Q: What does LDA give for rock-salt ScN in Fm-3m?
A: The compression modulus is 229 GPa.
Measurements on ScN (Fm-3m) find a bulk modulus of 221 GPa (powder, synchrotron XRD in a diamond anvil cell to 53.9 GPa).

Q: What does r2SCAN give for VNb2CN2 in P-6m2, hexagonal (remark: without LO-TO splitting)?
A: The highest-frequency Γ mode without LO–TO splitting is 676 cm^-1.

Task: estimate the r2SCAN result for Ni4PdPt in C2/m, monoclinic.
Answer: ΔE_f -0.02 eV per atom

Q: What does r2SCAN+rVV10 give for Na3Ba3Bi2Sb in P-62m?
A: The V/N is 36.0 Å^3/atom.

Task: estimate the PBEsol result for LiPdAl2 in Fm-3m, cubic.
Answer: elastic stiffness coefficient c44 102.9 GPa, Hill-averaged Poisson ratio 0.271, longitudinal sound velocity v_l (polycrystalline) 6.250 km/s, polycrystalline transverse sound velocity 3.501 km/s and θ_D from the mean sound velocity 483.3 K

Q: What does PBEsol give for MgHgIn in P4mm, tetragonal?
A: The theoretical band gap is 0.00 eV.

Q: What does PBE give for La2ScAlO6 in P4/mmm, tetragonal (at a pressure of 1.5 GPa) (remark: doubtful)?
A: The directional harmonic mean hole mass ⟨1/m_h*⟩⁻¹ is 0.770 m_e.

Q: What does r2SCAN give for Sc2PtSn in Pnma?
A: The density ρ is 7.96 g cm⁻³, the E_hull (compound itself excluded from the hull) is 16 meV atom⁻¹, the atomization energy per atom is 5.28 eV per atom and the D(E_F) is 0.15 per eV per atom.